Q: What does hybrid DFT (HSE06) give for K2MnTe2 (Ibam)?
A: The optical dielectric constant is 4.24, the refr. index is 2.06, the birefringence Δn is 0.171, the normal-incidence reflectivity from ε_∞ is 0.120 and the electronic polarizability is 22.0 Å³ per formula unit.

Task: estimate the hybrid DFT (HSE06) result for GeP2Se6 (R3).
Answer: optical dielectric constant 8.51, refr. index 2.92, birefringence Δn 0.626, normal-incidence reflectivity from ε_∞ 0.240 and electronic polarizability 38.1 Å³ per formula unit

Q: What does hybrid DFT (HSE06) give for Ba3SrMg2Si4O14 (Cm)?
A: The optical dielectric constant is 2.72, the refr. index is 1.65, the birefringence Δn is 0.026, the normal-incidence reflectivity from ε_∞ is 0.060 and the electronic polarizability is 31.0 Å³ per formula unit.

Task: estimate the DFT (r2SCAN) result for aragonite-type LaBO3.
Answer: optical dielectric constant 3.59, ionic contribution to the dielectric constant 10.5, refr. index 1.89, birefringence Δn 0.099, normal-incidence reflectivity from ε_∞ 0.095 and electronic polarizability 6.85 Å³ per formula unit
Experimentally, it has a refractive index of 1.8 (powder, at 589 nm, least principal value, grain immersion in white light).

Task: estimate the hybrid DFT (HSE06) result for NaVSe2 (R-3m).
Answer: optical dielectric constant 7.84, refr. index 2.80, birefringence Δn 0.804, normal-incidence reflectivity from ε_∞ 0.224 and electronic polarizability 13.9 Å³ per formula unit

Task: estimate the r2SCAN+U and HSE06 result for AgMnV2O7 (C2).
Answer: optical dielectric constant 4.85, ionic contribution to the dielectric constant 11.0, refr. index 2.20, birefringence Δn 0.299, normal-incidence reflectivity from ε_∞ 0.141 and electronic polarizability 19.2 Å³ per formula unit

Q: What does hybrid DFT (HSE06) give for Ba2Ca2BiSbO (I4mm)?
A: The optical dielectric constant is 8.05, the refr. index is 2.84, the birefringence Δn is 0.258, the normal-incidence reflectivity from ε_∞ is 0.229 and the electronic polarizability is 35.8 Å³ per formula unit.

Task: estimate the hybrid DFT (HSE06) result for Mg6CdZnO8 (P4/mmm).
Answer: optical dielectric constant 3.40, refr. index 1.84, birefringence Δn 0.028, normal-incidence reflectivity from ε_∞ 0.088 and electronic polarizability 16.9 Å³ per formula unit

Task: estimate the hybrid DFT (HSE06) result for AgSn2TeS3 (R-3m).
Answer: optical dielectric constant 8.49, refr. index 2.91, birefringence Δn 0.196, normal-incidence reflectivity from ε_∞ 0.239 and electronic polarizability 30.7 Å³ per formula unit

Q: What does hybrid DFT (HSE06) give for MgSeO3·2H2O (P21/c)?
A: The optical dielectric constant is 2.62, the refr. index is 1.62, the birefringence Δn is 0.061, the normal-incidence reflectivity from ε_∞ is 0.056 and the electronic polarizability is 8.91 Å³ per formula unit.

Task: estimate the r2SCAN and r2SCAN+rVV10 result for YMgScSe4 (Imma).
Answer: optical dielectric constant 6.12, ionic contribution to the dielectric constant 7.35, refr. index 2.47, birefringence Δn 0.062, normal-incidence reflectivity from ε_∞ 0.180 and electronic polarizability 27.6 Å³ per formula unit

Task: estimate the r2SCAN and r2SCAN+rVV10 result for Bi2ZnF12 (P-1).
Answer: optical dielectric constant 2.68, ionic contribution to the dielectric constant 3.83, refr. index 1.64, birefringence Δn 0.011, normal-incidence reflectivity from ε_∞ 0.058 and electronic polarizability 17.1 Å³ per formula unit

Task: estimate the hybrid DFT (HSE06) result for CsCuC2 (P42/mmc).
Answer: optical dielectric constant 3.06, refr. index 1.75, birefringence Δn 0.215, normal-incidence reflectivity from ε_∞ 0.074 and electronic polarizability 10.9 Å³ per formula unit

Task: estimate the r2SCAN and r2SCAN+rVV10 result for In2S3 (Cm).
Answer: optical dielectric constant 6.85, ionic contribution to the dielectric constant 30.8, refr. index 2.62, birefringence Δn 0.237, normal-incidence reflectivity from ε_∞ 0.200 and electronic polarizability 18.0 Å³ per formula unit
In experiments on In2S3 (β, I41/amd), the electronic permittivity is 6.5 (300 K, n-type). In experiments on In2S3 (γ, P-3m1), the refractive index is 3.06 (300 K, As-doped).

Q: What does HSE06, on the structure from r2SCAN+U give for FeTiO3 (Cc)?
A: The optical dielectric constant is 5.53.

Q: What does DFT (r2SCAN) give for B2S3 (Cc)?
A: The optical dielectric constant is 6.67, the lowest optical phonon frequency ω_opt(Γ) is 171 cm-1, the highest phonon frequency at Γ with the non-analytical term correction is 802 cm-1 and the average polar-mode frequency ⟨ω⟩ is 513 cm-1.

Task: estimate the r2SCAN and r2SCAN+rVV10 result for SrBi2O(BO3)2 (P63/m).
Answer: optical dielectric constant 4.59, ionic contribution to the dielectric constant 19.2, refr. index 2.14, birefringence Δn 0.117, normal-incidence reflectivity from ε_∞ 0.132 and electronic polarizability 19.9 Å³ per formula unit

Q: What does DFT (r2SCAN) give for RhSbO4 (I41md)?
A: The optical dielectric constant is 6.71, the ionic contribution to the dielectric constant is 5.30, the refr. index is 2.59, the birefringence Δn is 0.221, the normal-incidence reflectivity from ε_∞ is 0.196 and the electronic polarizability is 10.5 Å³ per formula unit.

Task: estimate the r2SCAN+U and HSE06 result for Mn2TiO6 (P-31m).
Answer: optical dielectric constant 7.55, ionic contribution to the dielectric constant 36.0, refr. index 2.75, birefringence Δn 0.147, normal-incidence reflectivity from ε_∞ 0.218 and electronic polarizability 14.0 Å³ per formula unit

Task: estimate the hybrid DFT (HSE06) result for Cu3In2(PO4)4 (P21/c).
Answer: optical dielectric constant 3.04, refr. index 1.74, birefringence Δn 0.057, normal-incidence reflectivity from ε_∞ 0.074 and electronic polarizability 28.7 Å³ per formula unit

Q: What does DFT (r2SCAN) give for La4Si2O7S3 (I41/amd)?
A: The optical dielectric constant is 4.76, the ionic contribution to the dielectric constant is 13.3, the refr. index is 2.18, the birefringence Δn is 0.019, the normal-incidence reflectivity from ε_∞ is 0.138 and the electronic polarizability is 35.4 Å³ per formula unit.

Task: estimate the hybrid DFT (HSE06) result for Sr3Sn2O7 (Cmcm).
Answer: optical dielectric constant 3.61, refr. index 1.90, birefringence Δn 0.017, normal-incidence reflectivity from ε_∞ 0.096 and electronic polarizability 18.9 Å³ per formula unit

Task: estimate the hybrid DFT (HSE06) result for CuMg2F6 (P42/mnm).
Answer: optical dielectric constant 2.10, refr. index 1.45, birefringence Δn 0.009, normal-incidence reflectivity from ε_∞ 0.034 and electronic polarizability 6.30 Å³ per formula unit

Q: What does hybrid DFT (HSE06) give for Ta2VO6 (P-31m)?
A: The optical dielectric constant is 4.72, the refr. index is 2.17, the birefringence Δn is 0.272, the normal-incidence reflectivity from ε_∞ is 0.137 and the electronic polarizability is 14.0 Å³ per formula unit.

Q: What does B3LYP give for BaTi4O9 (Pmmn)?
A: The optical dielectric constant is 4.78.

Task: estimate the DFT (r2SCAN) result for BaTi(AsO4)2 (C2/m).
Answer: optical dielectric constant 3.52, ionic contribution to the dielectric constant 13.2, refr. index 1.88, birefringence Δn 0.071, normal-incidence reflectivity from ε_∞ 0.093 and electronic polarizability 19.4 Å³ per formula unit

Task: estimate the DFT (r2SCAN) result for B1 RbI (using r2SCAN+D4 cell and atomic positions).
Answer: optical dielectric constant 2.66
Measurements on RbI (Fm-3m) find an electronic permittivity of 2.6 (table mostly at 300 K).

Task: estimate the r2SCANh result for triclinic CaGe2O5.
Answer: optical dielectric constant 3.40, lowest optical phonon frequency ω_opt(Γ) 103 cm-1 and highest phonon frequency at Γ with the non-analytical term correction 896 cm-1

Task: estimate the DFT (r2SCAN) result for Li2Ca2Si5O13 (P-1).
Answer: optical dielectric constant 2.58, ionic contribution to the dielectric constant 4.55, refr. index 1.60, birefringence Δn 0.013, normal-incidence reflectivity from ε_∞ 0.054 and electronic polarizability 22.0 Å³ per formula unit

Q: What does DFT (r2SCAN) give for SrVAsO6 (P-31c) (remark: has imaginary modes)?
A: The optical dielectric constant is 4.46, the refr. index is 2.11, the birefringence Δn is 0.437, the normal-incidence reflectivity from ε_∞ is 0.128, the electronic polarizability is 14.6 Å³ per formula unit and the highest polar LO phonon frequency is 732 cm-1.

Q: What does r2SCAN and PBEsol+U give for AuCrSe2 (R-3m)?
A: The optical dielectric constant is 11.8, the ionic contribution to the dielectric constant is 0.98, the refr. index is 3.44, the birefringence Δn is 0.235, the normal-incidence reflectivity from ε_∞ is 0.302 and the electronic polarizability is 16.8 Å³ per formula unit.

Task: estimate the DFT (r2SCAN) result for Ca2HoTaO6 (P21/c).
Answer: optical dielectric constant 4.08, refr. index 2.02, birefringence Δn 0.025, normal-incidence reflectivity from ε_∞ 0.114 and electronic polarizability 15.7 Å³ per formula unit